## C4H7Al3FN2O12P3 [P-1]
r2SCAN+rVV10 shifted to the HSE06 gap results
RI (long-wavelength limit): 1.53
electronic contribution to the dielectric constant: 2.33
RI at 589 nm: 1.54
long-wavelength birefringence: 0.091
birefringence value (Δn) at λ = 589 nm: 0.097
Abbe coefficient: 61

## Ti8Gd7O26 [P1]
r2SCAN+U shifted to the HSE06 gap results
RI (long-wavelength limit): 2.16
electronic contribution to the dielectric constant: 4.68
RI at 589 nm: 2.32
long-wavelength birefringence: 0.046
birefringence value (Δn) at λ = 589 nm: 0.105
direct optical absorption onset E_onset at 1 μm⁻¹: 2.13 eV

## TiTlSbO4 [P21/m]
r2SCAN+rVV10 shifted to the HSE06 gap results
RI (long-wavelength limit): 2.15
electronic contribution to the dielectric constant: 4.61
RI at 589 nm: 2.23
long-wavelength birefringence: 0.050
birefringence value (Δn) at λ = 589 nm: 0.060
Abbe coefficient: 19

## C-type AlP3O9
r2SCAN shifted to the HSE06 gap results
RI (long-wavelength limit): 1.58
electronic contribution to the dielectric constant: 2.51
RI at 589 nm: 1.59
long-wavelength birefringence: 0.014
birefringence value (Δn) at λ = 589 nm: 0.014
Abbe coefficient: 91
experiment: AlP3O9 (I-43d): refractive index = 1.545 (powder, at 589 nm, grain immersion)